Computed values

1. orthorhombic Y2Te2S (Pnma): r²SCAN+rVV10 calculated energy band gap 1.19 eV
2. novgorodovaite (Ca2(C2O4)Cl2·2H2O): hybrid DFT (HSE06) calculated energy band gap 5.26 eV
3. orthorhombic Li3PO4 (Pnma), (010) plane strained biaxially by +3%: vdW-DF calculated energy band gap 6.01 eV [expt.: unstrained Li3PO4 (Pnma): optical gap 8.16 eV (single crystal, 293 K, optical absorption edge at K = 100 cm-1)]
4. monoclinic ordered P2Se0.25S0.75 (Cm): r²SCAN+D3(BJ) calculated energy band gap 0.54 eV
5. trigonal SrMgCu2As2 (P-3m1): DFT (PBEsol) calculated energy band gap 0.00 eV
6. orthorhombic SrB4O7 (Pmn21): DFT (PBE) calculated energy band gap 7.16 eV [expt.: optical gap 10.33 eV (orthorhombic Pmn21, optical absorption edge)]
7. tetragonal LaTiIr2Ga (I-4m2): PBEsol+DMFT calculated energy band gap 0.00 eV
8. cubic perovskite RbCdCl3: hybrid DFT (HSE06) calculated energy band gap 3.19 eV
9. BaSrNBr (R3m): hybrid DFT (HSE06) calculated energy band gap 2.71 eV
10. triclinic ordered Hf0.25Zr0.75O2 (P1): DFT (PBEsol) calculated energy band gap 3.89 eV
11. monoclinic CuSc5S4 (C2/m): hybrid DFT (HSE06) calculated energy band gap 0.00 eV
12. Nb4VMo3 (Pmmm): DFT (r2SCAN) calculated energy band gap 0.00 eV